formula	space group	expt.	theory	V/N [Å3/atom]
orthorhombic PdSn	Pnma	volume 18.74 Å³/atom (diffraction)	PBEsol	19